First-principles data

We ran r2SCAN on YFe4B in P6/mmm and found that its calculated energy band gap is 0.0 eV. When HfTi2InB in P4/mmm is calculated with HSE06, the density of states N(E) averaged over approximately E_F ± 0.2 eV is 0.471 states/eV per atom, the polycrystalline shear modulus in the Voigt-Reuss-Hill approximation is 104.8 GPa, the aggregate Young's modulus Y (VRH) is 250.5 GPa, the C11 is 308.6 GPa, the C12 is 59.48 GPa and the C13 is 40.12 GPa. When Y2Ga3Al in Cm is calculated with r2SCAN, the reflectance dip wavelength is 640 nm and the dip reflectance is 49 %. When hcp Ni in P63/mmc (T = 300 K) is calculated with r2SCAN, the frequency at 50% cumulative lattice thermal conductivity is 159 cm^-1 and the frequency at 90% cumulative lattice thermal conductivity is 220 cm^-1. We ran r2SCAN on Mg(BF4)2 in P4/nnc and found that its bulk elastic modulus is 41 GPa. We ran r2SCAN+rVV10 on C13H17NO4 in P-1 and found that its N-site V_zz is -9.81 ×10²¹ V/m², its EFG asymmetry parameter η at the N site is 0.26, its size of the N NMR quadrupolar coupling C_Q is 4.85 MHz and its max. NQR freq. (N) is 3.96 MHz. We ran r2SCAN+U on Rb2KNi2F7 in I4/mmm (T = 300 K) and found that its frequency at 50% cumulative lattice thermal conductivity is 52 cm^-1 and its frequency at 90% cumulative lattice thermal conductivity is 226 cm^-1. When Al4Si2O8(OH)F3 in Pc is calculated with HSE06, the calculated direct gap E_g^dir is 7.86 eV and the calculated E_gap with SO coupling is 7.86 eV. We ran HSE06 on VPt2 in I4/mmm and found that its lowest q = 0 optical phonon frequency ν_opt (minus sign if imaginary) is 117.7 cm^-1. We ran rSCAN on SrPtGaSn2 in Fmm2 and found that its calculated energy band gap is 0.0 eV. We ran HSE06 on C17H15IO2S in P-1 and found that its calculated energy band gap is 3.5 eV. When Nb9MoO25 in C2 is calculated with r2SCAN+U, the product of resistivity and electron mean free path along the least favourable axis is 335 ×10⁻¹⁶ Ω m² and the spin polarization of the current is 27 %. We ran r2SCAN with HSE06 band edges on Li on Zn's site in ZnGaAlO4 in Imma (remark: further charges may be stable) and found that its zero-phonon energy for electron capture at a centre of charge 0 is 4.09 eV, its reorganization energy for electron capture by the q = 0 defect is 1.13 eV, its mean phonon energy ħω for electron capture at q = 0 is 65 meV, its lower bound on the Huang–Rhys factor S for electron capture in charge state 0 is 17.4, its classical barrier for nonradiative electron capture in the 0 charge state is 1.93 eV and its luminescence peak if a centre of charge 0 captures an electron radiatively is 2.96 eV. We ran r2SCAN on TlCu2InCl6 in R-3 (at 4 GPa) and found that its mean atomic volume is 24 Å³/atom. We ran HSE06 + spin-orbit coupling on holes in Sr7Zr(BO3)6 in R-3 (remark: The holes are so heavy that they may hop rather than move in bands, which the calculation assumes) and found that its Seebeck coefficient α for a doping density of 1e+18/cm³ at 600 K is 812 μV/K, its Seebeck coefficient α for a doping density of 1e+19/cm³ at 600 K is 614 μV/K, its Seebeck coefficient α for a doping density of 1e+20/cm³ at 600 K is 416 μV/K and its Seebeck coefficient α for a doping density of 1e+21/cm³ at 600 K is 217 μV/K. When Tl2PaWO6 in Fm-3m is calculated with r2SCAN, the magnetic moment per atom is 0.1 Bohr magnetons per atom. We ran r2SCAN on Co3Sn4 in C2/m (remark: In frozen waves, with the same functional and other k-points, the mode nearest to the one at 65 cm⁻¹ lies at 87, so that frequency is doubtful) and found that its percent a-axis strain at 1% volumetric strain is 0.35, its percentage b-axis strain at 1% volumetric strain is 0.25 and its % change in c per 1% change in cell volume is 0.35. When Rb3Ba2PaTe6 in C2/m is calculated with r2SCAN+rVV10, the distance to the convex hull is 0.0 meV atom⁻¹, the E_coh per atom is 3.94 eV per atom, the density ρ is 4.98 g cm⁻³ and the formation energy per atom including spin-orbit coupling is -1.544 eV per atom. When BaCaVO(PO4)2 in P21/c is calculated with r2SCAN+U, the electron effective mass m_e* along the b direction is 15 m_e and the effective electron mass in the a direction is 24 m_e. We ran r2SCAN+rVV10 with HSE06 band edges on a barium fluoride (110)/copper tantalum sulfide (110) stack and found that its E_v(BaF2) - E_v(Cu3TaS4) is -3.83 eV and its E_c(BaF2) - E_c(Cu3TaS4) is 2.16 eV. We ran r2SCAN+rVV10 on a-Si0.85Mg0.15OxNy (N/(N+O) = 0.5) (remark: a learned potential made the glass) and found that its isochoric specific heat capacity from harmonic phonons at 100 K is 0.214 J/(g K), its isochoric specific heat capacity from harmonic phonons at 150 K is 0.372 J/(g K), its isochoric specific heat capacity from harmonic phonons at 200 K is 0.512 J/(g K), its isochoric specific heat capacity from harmonic phonons at 250 K is 0.631 J/(g K), its isochoric specific heat capacity from harmonic phonons at 300 K is 0.730 J/(g K) and its isochoric specific heat capacity from harmonic phonons at 400 K is 0.878 J/(g K). Experiment gives WO3 (P21/c) a volume of 13.24 Å³/atom (diffraction). When WO3 in Pnma is calculated with r2SCAN, the mean atomic volume is 13 Å³/atom. When Ca4AuGa in C2/c is calculated with r2SCAN, the average Ca Bader charge is 1.22 e, the average Au Bader charge is -2.62 e and the average Ga Bader charge is -2.27 e. We ran r2SCAN on Y2Si in P-31m and found that its calculated energy band gap is 0.0 eV.